Calculated properties

We ran r2SCAN with HSE06 band edges on Cu_Ba in rhombohedral barium titanium oxide (space group R3m) and found that its luminescence band width at room temperature for capture of an electron by the defect with charge +1 is 0.65 eV.

We ran r2SCAN + SOC on K2AtBr5 (space group P-1) and found that its hole-band spin splitting is 0.00 meV, its valence-band spin-splitting coefficient α is 0.00 eV Å, its spin splitting of the conduction band is 0.00 meV and its linear spin-splitting coefficient of the conduction band is 0.00 eV Å.

When CoTi4Te8 (space group C2/m) is calculated with r2SCAN+rVV10, the total magnetic moment per atom is 0.13 μB per atom.

We ran DD-RSH-CAM with spin-orbit coupling on WMoSe3S (space group P3m1) and found that its calculated energy band gap is 1.05 eV.

We ran r2SCAN+D3(BJ) on CaCd4Se4Te (space group Cm) (remark: doubtful: it includes the strain energy of another functional's geometry) and found that its ΔH_mix relative to Ca5Se4Te (I4/m) and Cd5Se4Te (I4/m) is 5.988 meV/atom.

When Ag2PdIrF8 (space group P-1) is calculated with r2SCAN shifted to the HSE06 gap, the calculated absorption onset energy minus bandgap is 0.00 eV, the threshold energy for direct absorption of 10 per micrometer is 1.79 eV, the linear absorption coefficient (direct transitions, 589 nm) is 9.7 per μm and the photovoltaic efficiency limit of a 0.5 μm film from direct optical transitions is 28.3 %.

We ran r2SCAN on BaSr2F8 (space group Immm) and found that its elastic shear modulus is 26.0 GPa, its elastic modulus (E) is 68.8 GPa, its ν is 0.32, its calculated density is 4.75 g/cm3, its K is 64.1 GPa and its universal anisotropy index (5G_V/GR + KV/KR − 6) is 1.6.

When C12H8AgN5S3 (space group C2) is calculated with r2SCAN (remark: doubtful: it includes the strain energy of another functional's geometry), the formation energy is 0.14 eV per atom.

We ran r2SCAN+rVV10 on Im-3m Li(110) on Cmcm Zr3AlN(021), fit 4 and found that its work of separation is 1.86 J m⁻², its shortest distance across the interface is 2.12 angstrom and its contact potential difference Φ(Li) − Φ(Zr3AlN) is -1.25 eV.

When BaAg2HfSe4 (space group I222) is calculated with DD-r2SCANH+SOC, the calculated energy band gap is 1.61 eV.

When HgZnTe2 (space group Pmn2_1) is calculated with r2SCAN+rVV10, the formation energy is -0.34 eV per atom.

We ran PBEsol on pyrite-type silicon diphosphide and found that its atomic volume is 15.4 A^3/atom. When it is measured, the volume is 15.28 Å³/atom (diffraction).

We ran HSE06 on alpha-YDS (space group P-1) and found that its calculated minimum direct band gap is 6.49 eV and its calculated Eg^SOC is 6.48 eV.

When NaRhTe2 (space group R3m) is calculated with PET-OMat-S (machine-learned potential), the Hill shear modulus is 11.87 GPa, the isotropic Young's modulus in the Voigt–Reuss–Hill (VRH) scheme is 32.29 GPa, the elastic tensor component C11 is 82.40 GPa, the elastic tensor component C12 is 40.61 GPa, the elastic tensor component C13 is 27.47 GPa and the elastic tensor component C33 is 34.79 GPa.

When lanthanum(III) molybdate (space group C2/c) is calculated with r2SCAN, the mean atoms-in-molecules (AIM) charge on La is 2.31 e, the mean atoms-in-molecules (AIM) charge on Mo is 2.75 e and the mean atoms-in-molecules (AIM) charge on O is -1.07 e.

When Pb_Bi in BiSb3Se6 (space group P2_1/m) (growth conditions most conducive to defect formation) is calculated with r2SCAN+rVV10 with HSE06 band edges, the energy of formation for net charge +1 with the electron chemical potential at the VBM is 0.46 eV, the energy of formation for net charge 0 with the electron chemical potential at the VBM is 0.16 eV and the energy of formation for net charge -1 with the electron chemical potential at the VBM is 0.16 eV.